Calculated properties

MACE-MPA-0 (machine-learned potential) gives NiB (Pnma) an atomic volume of 8 Å^3/atom. Experiment gives NiB (Cmcm) a volume of 8.02 Å³/atom (diffraction).

r²SCAN+D4 predicts that ordered P2Br3Cl4 (P1) has an atomic volume of 32 Å^3/atom.

r²SCAN gives In1 Na1 Sn2 (P212121) an atomic volume of 30 Å^3/atom.

r²SCAN gives Cs1 F6 Na1 Th1 (P-3) an atomic volume of 17 Å^3/atom.

rigid-ion Morse (force field) gives fluorite-type germania an atomic volume of 9 Å^3/atom. Measurements on GeO2 (P42/mnm) find a volume of 9.21 Å³/atom (diffraction).

PBE predicts that L12 YIn3 (under biaxial strain of -1.5% in the (001) plane) has an atomic volume of 24 Å^3/atom. Experimentally, unstrained YIn3 (Pm-3m) has a volume of 24.33 Å³/atom (diffraction).

r²SCAN predicts that germanium triphosphide (R-3m) has an atomic volume of 18 Å^3/atom. In the lab, GeP3 (R-3m) shows a volume of 17.81 Å³/atom (diffraction).

LDA gives WC-type niobium mononitride (+2% [11-20] uniaxial strain) an atomic volume of 11 Å^3/atom. In experiments on unstrained NbN (P-6m2), the volume is 10.44 Å³/atom (diffraction).

r²SCAN predicts that Tb3AuO6 (P-1) has an atomic volume of 14 Å^3/atom.

PET-OMAD-S (machine-learned potential) predicts that Ag (Fm-3m) has an atomic volume of 17 Å^3/atom. Measurements on it find a volume of 16.87 Å³/atom (diffraction).

PET-OMat-S (machine-learned potential) gives cubic perovskite cesium calcium fluoride (P = 2 GPa) an atomic volume of 19 Å^3/atom.

LDA gives Co1 Cu2 Ga4 (P4/mmm) an atomic volume of 13 Å^3/atom.

PBE gives Cu4SnSiO8 (P2/m) an atomic volume of 11 Å^3/atom.

r²SCAN+U gives Mn1 Ni1 O5 P1 (C2/c) an atomic volume of 11 Å^3/atom.

PBE gives Sn2SbAs (P4/mmm) an atomic volume of 27 Å^3/atom.

HSEsol predicts that Mo1 Rb2 Se4 (Pnma) has an atomic volume of 33 Å^3/atom.

PBE predicts that Ca1 Mo1 Pt1 (F-43m) has an atomic volume of 22 Å^3/atom.

LDA predicts that wurtzite boron phosphide (P63mc) (P = 6 GPa) has an atomic volume of 11 Å^3/atom. As measured, BP (F-43m) at ambient pressure has a volume of 11.77 Å³/atom (diffraction).

PBEsol gives TiNbCu2 (Pmmm) an atomic volume of 14 Å^3/atom.

r²SCAN+D4 gives TiNF (I41md) an atomic volume of 12 Å^3/atom.

PET-MAD-S 1.6+D3(BJ) (machine-learned potential) predicts that zinc germanium nitride (R-3m) (under biaxial strain of -3.6% in the (0001) plane) has an atomic volume of 9 Å^3/atom. In the lab, unstrained ZnGeN2 (Pna21) shows a volume of 11.40 Å³/atom (diffraction).

PBEsol predicts that aluminum (Fm-3m) (P = 3 GPa) has an atomic volume of 16 Å^3/atom. When Al (Fm-3m) at ambient pressure is measured, the volume is 16.60 Å³/atom (diffraction).

r²SCAN gives Ba2TiWO6 (Fm-3m) an atomic volume of 13 Å^3/atom.

WC gives beta-magnesium silicide (+3% [001] uniaxial strain) an atomic volume of 22 Å^3/atom. In the lab, unstrained Mg2Si (Fm-3m) shows a volume of 21.22 Å³/atom (diffraction).

r²SCAN gives Sr2CaGa6 (P6/mmm) an atomic volume of 25 Å^3/atom.

rigid-ion Morse (force field) predicts that titanium orthosilicate (Cc) has an atomic volume of 21 Å^3/atom.

PBEsol predicts that body-centered cubic molybdenum has an atomic volume of 15 Å^3/atom. In the lab, Mo (Im-3m) shows a volume of 15.59 Å³/atom (diffraction).

r²SCAN predicts that F8 Pt1 Sn1 (C2/c) has an atomic volume of 13 Å^3/atom.

r²SCAN+rVV10 predicts that As1 Os2 Sb3 Te2 (P-1) has an atomic volume of 24 Å^3/atom.

r²SCAN gives B4 Ba2 Ir2 Rh3 (Fmmm) an atomic volume of 15 Å^3/atom.

HSE06 gives Ge1 H1 La1 Mg1 (P4/nmm) an atomic volume of 19 Å^3/atom.

MACE-MPA-0 (machine-learned potential) gives ordered Zr0.5Ti0.5N (P-6m2) an atomic volume of 11 Å^3/atom.